Simulation summary

We ran DFT (r2SCAN) on BaLa2O4 [Fd-3m] (at 300 K) and found that its wavenumber below which vibrational modes carry 50% of the heat current is 38 cm⁻¹ and its wavenumber below which vibrational modes carry 90% of the heat current is 109 cm⁻¹.
We ran HSE06 + SOC on holes in monoclinic BeHgTe2 [Cm, #8] and found that its maximum PF/τ at 300 K is 4.7 ×10¹⁰ W/(m K² s), its maximum PF/τ at 600 K is 15 ×10¹⁰ W/(m K² s) and its maximum PF/τ at 900 K is 27 ×10¹⁰ W/(m K² s).
We ran r2SCAN + SOC on holes in orthorhombic rubidium metavanadate [Pbcm, #57] (remark: The holes are so heavy that they may hop rather than move in bands, which the calculation assumes) and found that its maximum PF/τ at 300 K is 18 ×10¹⁰ W/(m K² s), its maximum PF/τ at 600 K is 24 ×10¹⁰ W/(m K² s) and its maximum PF/τ at 900 K is 24 ×10¹⁰ W/(m K² s).
When monoclinic ordered YAgSe1.5S0.5 [Cm, #8] is calculated with DFT (r2SCAN), the highest electromechanical coupling k² in the thickness-shear mode is 0.8 %, the maximum clamped-film piezoelectric constant e31,f is 0.40 C/m² and the energy harvesting figure of merit in the optimum orientation is 1.1 GPa.
When monoclinic C13H14Co [Pc, #7] is calculated with r2SCAN+rVV10, the nearest-neighbour C–H distance is 1.08 Å, the nearest-neighbour spacing d(C–C) is 1.41 Å and the nearest-neighbour Co–C distance is 2.02 Å.
We ran DFT (r2SCAN) on orthorhombic La3Ni4Y [Pmm2, #25] and found that its ρλ along the worst axis is 28.5 ×10⁻¹⁶ Ω m².
We ran r2SCAN+rVV10 on triclinic C16H32In2N4 [P-1, #2] and found that its V/N is 9 Å3/atom.
We ran hybrid DFT (HSE06) on holes in scheelite-type praseodymium arsenate and found that its absolute Seebeck coefficient S(T = 900 K) at doping level N = 1e+18 cm⁻³ is 892 uV/K, its absolute Seebeck coefficient S(T = 900 K) at doping level N = 1e+19 cm⁻³ is 694 uV/K, its absolute Seebeck coefficient S(T = 900 K) at doping level N = 1e+20 cm⁻³ is 496 uV/K and its absolute Seebeck coefficient S(T = 900 K) at doping level N = 1e+21 cm⁻³ is 299 uV/K.
When hexagonal AuGaSr [P-6m2, #187] is calculated with DFT (r2SCAN), the elastic constant C11 is 103 GPa, the elastic constant C12 is 60.2 GPa, the elastic constant C13 is 38.4 GPa, the elastic constant C33 is 51.0 GPa and the elastic constant C44 is 27.6 GPa.
We ran HSEsol on NaPb7Sn8Te16 [Cm] (no spin) and found that its formation enthalpy is -0.4 eV per atom.
Measurements on Ag2CO3 (P21/m) find a volume of 12.57 Å³/atom (diffraction). When Ag2CO3 [P21/m] is calculated with DFT (r2SCAN), the V/N is 13 Å3/atom.
When tetragonal BiGa4Sb3 [I4mm, #107] is calculated with HSE06+D3(BJ), the DOS within ~0.2 eV of EF is 0.235 states/eV per atom.
When La2NiPdMn2Ge4 [C222] is calculated with MACE-MPA-0 (machine-learned potential), the V/N is 19 Å3/atom.
We ran r2SCAN+U, at the ground state's structure on KNa2GdBr6 [P21] and found that its predicted Ce³⁺ 5d level position below the host CBM is 0.89 eV.
When monoclinic AsGaIn2P2 [Cm, #8] is calculated with DFT (PBEsol), the DOS within ~0.2 eV of EF is 0.245 states/eV per atom, the GH is 22.54 GPa, the VRH Young's modulus is 58.08 GPa, the ν (Hill average) is 0.289, the longitudinal sound velocity vl (polycrystalline) is 3.734 km s⁻¹ and the S-wave velocity of the polycrystalline material is 2.035 km s⁻¹.
When the cubic LuPd(110)/cubic LiBr(110) interface, fit 2 is calculated with r2SCAN+rVV10, the minimum distance across the interface d_min is 2.75 Å and the interfacial dipole is 0.263 eV.